Simulation summary

PuAgRbS$_3$ in Cmcm, #63 / r²SCAN+rVV10 / occupied Pu 5f band center relative to the valence band maximum -1.42 eV / occupation n_3p per S atom 4.6 / occupied S 3p band center relative to the valence band maximum -2.39 eV
CsGeTeS2 in P1 / DFT (r2SCAN) / ε$_s$ 8
VCoO$_4$ in C2/m, #12 / r²SCAN+U / root-mean-square displacement of cobalt atoms along a at 298 K 0.051 Å / u$_{rms}$(Co) along b at 298 K 0.048 Å / r.m.s. amplitude of thermal vibration of Co along the c-axis at T = 298 K 0.053 Å / root-mean-square displacement of vanadium atoms along a at 298 K 0.051 Å / u$_{rms}$(V) along b at 298 K 0.059 Å / r.m.s. amplitude of thermal vibration of V along the c-axis at T = 298 K 0.056 Å
Ni$_3$FeCr$_2$ in P4/mmm, #123 / DFT (PBEsol) / density of states N(E) averaged over approximately E$_F$ ± 0.2 eV 1.090 states/eV per atom / near-E$_F$ spin polarization -6.45 % / max. atomic spin moment m$_s$ 2.349 μ_B / E$_{MCA}$ (positive: easy axis, negative: easy plane) 0.026 meV per atom / magnetocrystalline anisotropy constant K (K > 0 for an easy axis) 0.385 MJ/m³ / M$_{orb}$ for the most magnetic atomic species 0.054 μ_B
α-lanthanum metaborate, missing B atom (v$_{B}$), crystallographic site 4e at (0, 0.78, 0.25), synthesis conditions most favoring the defect / r²SCAN with HSE06 band edges (remark: further charges may be stable) / ΔH$_f$ (E$_F$ = E$_{VBM}$ + E$_g$/2) 0.35 eV
V12RhSi3 in Pmmm / DFT (r2SCAN) / resistivity × MFP, worst axis 18.9 ×10⁻¹⁶ Ω m²
NiAs-type nickel(II) sulfide / DFT (r2SCAN) / a-axis length 3.466 Å / c-axis length 5.395 Å [experimental value: a = 9.62 Å (β, hexagonal)]
Co$_5$Fe in P$\bar{1}$, #2 / r²SCAN + SOC / μ₀M_spin 2.18 T
La$_3$N$_2$ in R$\bar{3}$m, #166 / rVV10 / heat of formation -1.1 eV atom⁻¹
ZnGeP$_2$O$_8$ in C2/m, #12, 300 K / DFT (r2SCAN) / upper cut-off frequency enclosing 50% of the integrated spectral thermal conductivity κ(ω) for 100 nm grains 150 1/cm / upper cut-off frequency enclosing 90% of the integrated spectral thermal conductivity κ(ω) for 100 nm grains 353 1/cm
GaMo$_5$Nb$_6$ in Immm, #71 / DFT (r2SCAN) / heat of formation -0.2 eV atom⁻¹
Cd$_2$Hg$_2$MgTe$_5$ in I$\bar{4}$m2, #119, positive charge carriers (holes) / HSE06 + SOC / thermoelectric power at 300 K and a carrier density of 1e+18 cm⁻³ 448 μV/K / thermoelectric power at 300 K and a carrier density of 1e+19 cm⁻³ 262 μV/K / thermoelectric power at 300 K and a carrier density of 1e+20 cm⁻³ 107 μV/K / thermoelectric power at 300 K and a carrier density of 1e+21 cm⁻³ 26 μV/K
orthorhombic FeLuO$_3$ in Pnma, #62 / optB86b-vdW / a-axis length 5.589 Å / cell length b 7.531 Å / c-axis length 5.172 Å [experimental value: a = 5.547, b = 7.565, c = 5.213 Å (diffraction, on the paper's own axes)]
Al$_7$GaBa$_2$ in P$\bar{4}$m2, #115 / DFT (r2SCAN) / first-neighbor distance r(Al–Al) 2.70 Å / distance between the nearest gallium and aluminum atoms 2.70 Å / distance between the nearest barium and aluminum atoms 3.50 Å
Ta6S in C2/c / DFT (r2SCAN) / C$_{11}$ 320 GPa / C$_{12}$ 166 GPa / C$_{13}$ 156 GPa / C$_{22}$ 272 GPa / C$_{23}$ 137 GPa / C$_{33}$ 340 GPa
Ti$_4$InSe$_8$ in R$\bar{3}$m, #166 / r²SCAN+rVV10 / calculated band gap E$_g$ 0.0 eV
Bi$_2$S$_3$ (bismuth sulfide) in P31c, #159, biaxial ε$_∥$ = +0.8%, (0001) plane / PET-OMAD-S (machine-learned potential) / volume per atom 25 Å^3/atom [experimental value: unstrained Bi2S3 (Pnma): volume 25.36 Å³/atom (diffraction)]
GaCo$_3$Mo$_2$ in P6$_3$/mmc, #194 / DFT (r2SCAN) / ε′(633 nm) 1.1 / imaginary dielectric function ε$_2$(633 nm) 30
IrSc$_3$O$_6$ in R$\bar{3}$, #148 / evGW0@r²SCAN / calculated band gap E$_g$ 4.2 eV
FeRbS$_2$ (001) in C2/c, #15, 9.5 Å thin film / DFT (PBEsol) / surface electron affinity (EA) 4.4 eV
AuNiTi$_4$ in P4/mmm, #123 / DFT (r2SCAN) / lowest zone-center optical phonon frequency (negative if imaginary) 84.31 1/cm
CoTa$_3$N in P$\bar{1}$, #2 / DFT (r2SCAN) / net spin moment 0.0 μB/atom
ScCaF$_5$ in Immm, #71 / DFT (r2SCAN) / C$_{11}$ 206 GPa / C$_{12}$ 45.7 GPa / C$_{13}$ 14.3 GPa / C$_{22}$ 112 GPa / C$_{23}$ 8.9 GPa / C$_{33}$ 257 GPa
Zn$_4$FeHf in F$\bar{4}$3m, #216 / PBEsol+DMFT / largest persistent d-electron local moment in the paramagnet 0.131 μ_B / largest instantaneous d-shell magnetic moment 1.814 μ_B
SrCaV2O6 in Pmc21 / r²SCAN+U shifted to the HSE06 gap / static refractive index n(0) 2.52 / clamped-ion dielectric permittivity ε(∞) 6.37 / RI at 589 nm 2.78 / Δn (long-wavelength limit) 0.262 / birefringence Δn at 589 nm 0.472 / E$_{onset}$ (direct absorption, α = 1/μm) 1.79 eV
SrCu2(BO3)2 in I-42m / hybrid DFT (HSE06) / calculated minimum direct band gap 3.98 eV
L12 Rh$_3$Ti / DFT (r2SCAN) / average linear thermal expansion coefficient at 300 K 8.9 10⁻⁶/K / mean coefficient of linear thermal expansion from 300 to 1000 K 9.4 10⁻⁶/K / fully quasi-harmonic thermal expansion coefficient at 300 K 9.4 10⁻⁶/K / electronic component α$_e$ of the coefficient of thermal expansion 0.1 10⁻⁶/K / average Gruneisen parameter at 300 K 2.31 / thermal pressure coefficient γ$_V$ at 300 K 6.6 MPa/K
CdLi$_4$N$_2$ in R$\bar{3}$m, #166 / SevenNet-0 (machine-learned potential) / volume per atom 12 Å^3/atom
AuPd$_6$Mn$_2$ in Fmmm, #69 / DFT (r2SCAN) / occupation n_3d per Mn atom 5.4 / DOS-weighted average of E − E$_F$ over occupied Mn 3d states -3.08 eV / occupation n_4d per Pd atom 9.4 / DOS-weighted average of E − E$_F$ over occupied Pd 4d states -2.51 eV / occupation n_5d per Au atom 9.7 / DOS-weighted average of E − E$_F$ over occupied Au 5d states -4.63 eV
Tl$_4$PoCl$_2$ in I$\bar{4}$2d, #122 / r²SCAN+rVV10 / heat of formation -0.8 eV atom⁻¹
zincblende cadmium sulfide in F$\bar{4}$3m, #216, +0.75% axial strain in the [111] direction / vdW-DF2 / strain-induced change in total energy 0.212 meV per atom / longitudinal stress in uniaxial tension (+) or compression (−) 0.431 GPa
Hg in Ni at 450 K / DFT (r2SCAN) / segregation free energy at grain boundaries (ΔF$_{seg}$) -0.830 eV / segregation energy at the most favourable site -1.20 eV / volume change per dissolved impurity atom 9.51 Å3